Laboratory data

## SnN2 (Pa-3, Z = 4)
Lab-measured results
volume of the conventional unit cell: 130.2 Å³, or 10.85 Å³ per atom

## MnH7C3NO6 (P63, Z = 6, 110 K, diffraction)
Lab-measured results
volume of the conventional unit cell: 1187 Å³, or 10.99 Å³ per atom

## Ga2Yb (CaIn2 type, P63/mmc, 6 atoms per cell)
Lab-measured results
volume of the conventional unit cell: 123.7 Å³, or 20.62 Å³ per atom

## C8H6ClF3N2O4 (P-1, 48 atoms per cell, 293 K, diffraction)
Lab-measured results
volume of the conventional unit cell: 554 Å³, or 11.54 Å³ per atom

## NiSnF6 (R-3, hexagonal axes, Z = 3)
Lab-measured results
volume of the conventional unit cell: 316.4 Å³, or 13.18 Å³ per atom

## NbCr2 (C15, Fd-3m, Z = 8)
Lab-measured results
volume of the conventional unit cell: 341.7 Å³, or 14.24 Å³ per atom

## YbI2 (P-3m1, Z = 1, powder X-ray diffraction)
Lab-measured results
volume of the conventional unit cell: 122.5 Å³, or 40.82 Å³ per atom

## TiCr2 (MgNi2 type (C36), P63/mmc, Z = 8)
Lab-measured results
volume of the conventional unit cell: 337.3 Å³, or 14.05 Å³ per atom

## H30Ir2PtN10Cl10 (C2/m, 106 atoms per cell, 294 K, diffraction)
Lab-measured results
volume of the conventional unit cell: 1174 Å³, or 11.07 Å³ per atom

## CeNiIn (P-62m, 9 atoms per cell)
Lab-measured results
volume of the conventional unit cell: 194.6 Å³, or 21.62 Å³ per atom

## K3TlF6 (Fd-3, 320 atoms per cell, diffraction)
Lab-measured results
volume of the conventional unit cell: 5697 Å³, or 17.80 Å³ per atom

## MgHg (Pm-3m, Z = 1, diffraction)
Lab-measured results
volume of the conventional unit cell: 40.71 Å³, or 20.35 Å³ per atom